Simulation summary

Calculations on ErFe3(BO3)4 [R32] with r2SCAN+U (remark: 4f levels left out) yield an energy above hull of 23 meV/atom, a density of 4.77 g/cm³ and a net moment without 4f moments of 0.00 μB per formula unit.
With r2SCAN meta-GGA, we obtain for Cu2GeSe3 [Cmc21] a formation energy of -0.29 eV/atom. In the lab, Cu2GeSe3 (Cc) shows a formation enthalpy of -173.9 kJ/mol (powder, 298 K, EMF with a solid Cu+ electrolyte).
Calculations on Sc2Ti2GaGe [P4mm] ((1,1) superlattice) with rSCAN yield a reflectance at 589 nm of 50.43 %, a refractive index at 589 nm of 3.087, an extinction coefficient at 589 nm of 2.865, a refractive index at 193 nm of 1.935 and an extinction coefficient at 193 nm of 2.316.
Calculations on P-3m1 TiSe2(0001)/P6422 TaSi2(0001) with r2SCAN+rVV10 yield a work of separation of 1.10 J/m², a shortest distance across of 2.58 Å and a contact potential of 1.32 eV.
Calculations on a V_Sb× center (site 3 of 3) in Ca2RhNi3Sb4 [P-4m2] (30 atoms per supercell) with DFT-LDA yield a density of states within about 0.4 eV of the Fermi level of 0.613 states/eV per atom.
With r2SCAN+rVV10, we obtain for Pb4GeTeS4 [R3m] a mean electron effective mass of 0.21 m_e.
With r2SCAN+rVV10 shifted to the HSE06 gap, we obtain for Rb2PtAs2S6 [P-3] a computed onset above band gap of 0.55 eV, an onset of direct absorption at 10 per μm of 2.39 eV, a direct absorption at 589 nm of 0.00 per μm and an efficiency of an ideal solar cell 0.5 μm thick by direct absorption of 13.3 %.
Calculations on BiI3 on SnS with r2SCAN+rVV10 yield a binding energy of 13.0 meV/Å², a spacing of 3.56 Å and an interface dipole of -0.00403 eV.
Calculations on Na5SiAs3 [P21/c] with r2SCAN meta-GGA yield a nearest neighbours (Si–As) of 2.36 Å and a nearest neighbours (Na–As) of 2.92 Å.
Calculations on a Sb_Se center in ScSbSe3 [R3m] (site at 0 0 0.82, multiplicity 3, Wyckoff letter a) with HSE06 hybrid DFT yield a transition level above valence band (0/-1) of 0.01 eV and a transition level below conduction band (0/-1) of 1.23 eV.
With r2SCAN meta-GGA, we obtain for Zr6CuO [P-1] a resistivity times mean free path along worst axis of 29.4 ×10⁻¹⁶ Ω m².
Calculations on Ba2Rh6SnAs [R-3] with r2SCAN meta-GGA yield a states at the Fermi level per eV per atom of its element (Ba 5d) of 0.24, a states at the Fermi level per eV per atom of its element (Rh 4d) of 1.34, a states at the Fermi level per eV per atom of its element (Sn 5s) of 0.068, a states at the Fermi level per eV per atom of its element (Sn 5p) of 0.24, a states at the Fermi level per eV per atom of its element (As 4s) of 0.016 and a states at the Fermi level per eV per atom of its element (As 4p) of 0.43.
Calculations on FeSn2 [C2/m] with r2SCAN meta-GGA (remark: metallic, and in good metals electrons carry most of the heat) yield a bulk over shear modulus of 2.40, a longitudinal sound speed of 3.44 km/s, a transverse sound speed of 1.78 km/s, a mean sound speed of 2.00 km/s, a Debye temperature of 214 K and a minimum lattice thermal conductivity of 0.51 W/(m K).
Calculations on TiTa3Nb3 [P21/m] with r2SCAN meta-GGA yield a unscreened plasma energy of free electrons of 5.06 eV, a least unscreened plasma energy over polarisations of 4.69 eV, a lowest plasmon of 13.86 eV, a plasmonic quality −ε1/ε2 at 633 nm of 0.37, a sunlight absorbed by an opaque piece of 31 % and a daylight through a 10 nm film of 33 %.
Calculations on Fe14ZnGa [Cmmm] with r2SCAN meta-GGA yield a mean Bader charge (Fe) of 0.02 e, a mean Bader charge (Zn) of -0.11 e and a mean Bader charge (Ga) of -0.16 e.
Calculations on Ge on P's site in CdP2 [Pna21] (site 4a at 0.12 0.44 0.35, in the growth that favours it most) with r2SCAN with HSE06 band edges yield a formation energy with Fermi level at valence band top (charge +1) of 0.99 eV, a formation energy with Fermi level at valence band top (charge 0) of 1.08 eV and a formation energy with Fermi level at valence band top (charge -1) of 1.80 eV.